First-principles data

RbTlSnCl4 (I4mm) by r²SCAN+rVV10 → cell volume per atom 34 Å³ per atom
LaNiO2 (P4/mmm) by optB86b-vdW → cell volume per atom 13 Å³ per atom
C10H16N2O2 (P-1), external pressure of 1 GPa by rVV10 → cell volume per atom 8 Å³ per atom; vs measured: C10H16N2O2 (P-1) at ambient pressure: volume 8.25 Å³/atom (150 K, diffraction)
RbCo2As2 (I4/mmm) by DFT-r2SCAN → cell volume per atom 20 Å³ per atom
BaCa2MgPd (P4/mmm) by DFT-r2SCAN → cell volume per atom 34 Å³ per atom
Y2AuPd3 (P4mm) by DFT-r2SCAN → cell volume per atom 20 Å³ per atom
SnGe2SiO8 (Cmmm) by DFT (LDA) → cell volume per atom 9 Å³ per atom
pyrite-type platinum diantimonide (Pa-3) by DFT-r2SCAN → cell volume per atom 23 Å³ per atom; vs measured: volume 22.28 Å³/atom (diffraction)